Simulation summary

stannite Cu2CdGeSe4 [I-42m], Al substituting for Ge, 1 in 4
functional: HSE06
remark: doubtful
computed max. energy gap near EF: 0.956 eV
measured: undoped Cu2CdGeSe4 (tetragonal stannite, I-42m): band gap 1.2 eV (single crystal, 300 K, optical absorption)

hexagonal chromium diarsenide [P63/mmc, hexagonal]
functional: PET-OMat-S (machine-learned potential)
atomic volume: 17.6 A^3/atom

orthorhombic Co2PdSiO4 [Fmm2, orthorhombic], (001) plane strained biaxially by -3%
functional: r2SCAN
atomic volume: 11.5 A^3/atom

orthorhombic ScZr2Ni3Al3 [Amm2, orthorhombic]
functional: r2SCAN
average imaginary part of the interband relative permittivity (800–2500 nm): 28

Sr3SiO5 [P4/ncc]
functional: r2SCAN
(s11 + s12) at T = 0 K: 12.7 1/TPa
0 K compliance matrix element S13: -4.41 1/TPa
0 K compliance matrix element S33: 9.60 1/TPa

tetragonal LiBeP [P4/nmm, tetragonal], 300 K
functional: r2SCAN
v_median of heat carriers along the axis of smallest κ: 3.3 km s⁻¹
median τph (heat carriers, lowest-κ direction): 4.2 ps

NiGa4Al [I4/mcm]
functional: r2SCAN
remark: metallic, and in good metals electrons carry most of the heat
ratio of bulk to shear moduli (K/G): 1.65
longitudinal sound velocity: 5.21 km s⁻¹
speed of sound (transverse waves): 3.02 km s⁻¹
mean sound velocity vm: 3.35 km s⁻¹
Debye temperature: 399 K
minimum lattice thermal conductivity: 1.0 W/m-K

tetragonal Ta8Co2AlGa [P422, tetragonal], (001) plane strained biaxially by -1%
functional: HSE06
mean density of states in a window of roughly ±0.4 eV centred on EF: 0.560 states/eV per atom
energy difference ΔE with respect to the unstrained lattice: 4.692 meV atom⁻¹
mean biaxial stress (tension positive): -4.654 GPa

orthorhombic ZrGeSe3S [Cmc21, orthorhombic], 300 K
functional: r2SCAN+rVV10
third-order force as a percentage of the second-order force for classical thermal displacements: 17
Γ_4ph as a percentage of Γ_total for heat-carrying phonons: 6
tunnelling contribution as a percentage of thermal conductivity: 1

rhombohedral WSTe [R3m, rhombohedral], +2% (0001) biaxial strain, out-of-plane dimension fixed
functional: rVV10
minimum optical phonon frequency ω_min at the Γ point (imaginary modes negative): 18.36 cm^-1

rhombohedral Sr3CdPtO6 [R-3c, rhombohedral]
functional: r2SCAN
nearest-neighbour Pt–O distance: 2.04 angstrom
nearest-neighbour Cd–O distance: 2.34 angstrom
nearest-neighbour Sr–O distance: 2.54 angstrom

BiGaO2S [P4mm]
functional: r2SCAN
atomic volume: 16.1 A^3/atom